First-principles data

compound & symmetry & system & theory & calculated electronic band gap [eV] & expt. \\
\hline
GaInZnTe$_{4}$ & I$\bar{4}$ & - & HSE06 & 1.8 & - \\
V$_{7}$O$_{13}$ & P1 & - & HSE06 & 1.2 & - \\
Ga2AlN3 & Cmc21 & - & G0W0 with spin-orbit coupling & 4.4 & Ga2AlN3 (alloy, P63mc): band gap 4.09 eV (film, photoluminescence peak) \\
Ge6SnSe8 & R-3 & +1.2% shear strain between [1-100] and [0001] & rev-vdW-DF2 & 0.3 & - \\
BeSe & P$\bar{3}$m1 & with the lattice vectors of BeS & HSE06+D3(BJ) & 3.3 & unstrained BeSe (adamantine, F-43m): band gap 4.3 eV (300 K) \\
NpTl$_{2}$O$_{4}$ & I4/mmm & - & r2SCAN+U & 1.8 & - \\
RbLiI2 & Cmcm & - & LDA & 3.7 & - \\
Eu2Co3O8 & C2/m & - & HSE06 & 2.2 & - \\
NbPb$_{2}$ScO$_{6}$ & Amm2 & - & CAM-B3LYP & 6.7 & NbPb2ScO6 (alloy, Pm-3m): band gap 3.2 eV (optical absorption edge) \\
C$_{10}$H$_{12}$CdCl$_{2}$CuN$_{4}$O$_{7}$ & P$\bar{1}$ & - & HSE06 & 3.6 & - \\
ordered In$_{0.75}$Ga$_{0.25}$Sb$_{0.25}$As$_{0.75}$ & R3m & - & HSE06 & 0.3 & - \\
AlNbMn$_{2}$ & Fm$\bar{3}$m & - & r2SCAN & 0.0 & - \\
C14H15BrO & P21 & - & HSE06 & 4.2 & - \\
AuRbTe & Pmma & - & HSE06 & 1.5 & - \\
Na$_{2}$PuSbSe$_{4}$ & P2/m & - & HSE06 & 1.3 & - \\
BiPbCs$_{2}$ & Pbcm & - & r2SCAN+rVV10 & 0.0 & - \\